DFT results

tetragonal yttrium rhodium germanide (YRh4Ge6) (I-42m, No. 121); r2SCAN; energy of formation -0.6 eV/atom
rhombohedral copper palladium sulfide (Cu3Pd13S7) (R3m, No. 160); r2SCAN; energy of formation -0.3 eV/atom
MgZn2PBr3 (Pm); r2SCAN; energy of formation -1.1 eV/atom
hexagonal Ba-Bi compound Ba5Bi3 (P63/mcm, No. 193); r²SCAN+rVV10; energy of formation -1.2 eV/atom
rhombohedral YInSTe (R3m, No. 160); PBEsol; energy of formation -1.2 eV/atom
orthorhombic silver mercury fluoride (Ag2HgF4) (Imma, No. 74); r2SCAN; energy of formation -1.3 eV/atom
monoclinic Re3S4Br (P21/c, No. 14); r2SCAN; energy of formation -0.7 eV/atom
monoclinic Nb-Ag-Au compound NbAg2Au8 (C2/m, No. 12); r2SCAN; energy of formation -0.1 eV/atom
Ga3AlAs4 (P3m1); PBEsol; energy of formation -0.3 eV/atom
rhombohedral Au-Cu-Sn compound Au2CuSn (R3m, No. 160); r2SCAN; energy of formation 0.0 eV/atom
RuCu8 (I4/mmm); PBEsol; energy of formation 0.1 eV/atom
tetragonal W-Ru-Ga compound WRu2Ga (P4/mmm, No. 123); optB86b-vdW; energy of formation -0.2 eV/atom
tetragonal Ba4AsTe2I (I4/mmm, No. 139); MS-PBEl; energy of formation -1.7 eV/atom
Ti3Co4Be7Si (Fm-3m); r2SCAN; energy of formation -0.4 eV/atom
full-Heusler FeCo2Ge; RPA@PBEsol (remark: doubtful: it includes the strain energy of another functional's geometry); energy of formation -0.2 eV/atom; vs measured: formation enthalpy -46.39 kJ/mol (powder, 298 K, high-temperature direct synthesis calorimetry)
rhombohedral In7PAs6 (R3m, No. 160); rev-vdW-DF2 (remark: doubtful: it includes the strain energy of another functional's geometry); energy of formation -0.2 eV/atom
hexagonal Nd-Ni-Al compound NdNi2Al3 (P6/mmm, No. 191); r2SCAN; energy of formation -0.6 eV/atom
trigonal CdZn2Se2Te (P3m1, No. 156); PBEsol; energy of formation -0.5 eV/atom
Ca3Ti8S16 (C2/m); r2SCAN; energy of formation -1.8 eV/atom
CrNi3Zn2 (P4/mmm); PBEsol; energy of formation -0.2 eV/atom
tetragonal Ta-Ti-W compound Ta3TiW4 (P4/mmm, No. 123); LAK; energy of formation 0.0 eV/atom
cubic tin phosphide (Sn3P4) (P-43m, No. 215); PBEsol; energy of formation 0.1 eV/atom
CsRb3Cu2As2 (Pm); PET-OMat-S (machine-learned potential); energy of formation -0.3 eV/atom
trigonal Ca3Al3Sn2NbO14 (P321, No. 150); PBEsol; energy of formation -2.7 eV/atom
tetragonal sodium yttrium molybdenum oxide (Na5YMo4O16) (I41/a, No. 88); r2SCAN; energy of formation -2.4 eV/atom
CClN (R3m); SevenNet-0+D3(BJ) (machine-learned potential); energy of formation 0.2 eV/atom
tetragonal zinc beryllium sulfide (Zn3BeS4) (I-42m, No. 121); r²SCAN+rVV10; energy of formation -1.0 eV/atom
Ca2LaMg2In2 (R-3m); r2SCAN; energy of formation -0.4 eV/atom
tetragonal calcium gold nickel germanide (CaAuNiGe2) (I-4m2, No. 119); r²SCAN+rVV10; energy of formation -0.4 eV/atom
trigonal lithium lanthanum zinc hydride (LiLaZn2H8) (P-3, No. 147); r2SCAN; energy of formation -0.3 eV/atom
tetragonal barium magnesium aluminum germanide (BaMgAlGe2) (I-4m2, No. 119); r2SCAN; energy of formation -0.5 eV/atom
monoclinic calcium silver scandium sulfide (CaAgScS3) (P21/m, No. 11); r2SCAN; energy of formation -1.7 eV/atom